DFT results

formula & symmetry & method & remark & result & expt. \\
\hline
Mg(N3)2 & P-4n2 & r²SCAN & - & crystallographic density D$_x$ 1.42 g/cc; energy above the lowest-energy combination of other phases 324 meV per atom; cohesive energy of the solid 4.26 eV atom⁻¹ & - \\
TmAu$_3$ & Pmmn, No. 59 & r²SCAN & - & mean atomic volume 19 Å³ per atom & volume = 18.83 Å³/atom (diffraction) \\
SnTa2WS6 & P6322 & r2SCAN+rVV10 & - & enthalpy of formation -1.0 eV atom⁻¹ & - \\
NbMoCN & P3m1, No. 156 & AM05 & - & mean atomic volume 11 Å³ per atom & - \\
CuTeSeBr & P2$_1$/c, No. 14 & r2SCAN+rVV10 & - & mean atomic volume 27 Å³ per atom & - \\
Tl$_3$LuV$_2$O$_8$ & P$\bar{3}$m1, No. 164 & r2SCAN+rVV10 & - & mean atomic volume 16 Å³ per atom & - \\
SrSnP & P4/nmm, No. 129 & r2SCAN+rVV10 & - & magnetization M 0.0 μ_B/atom & - \\
ZrSiC2 & P3m1 & PW91 & doubtful & m$_e$* 0.25 m_e & - \\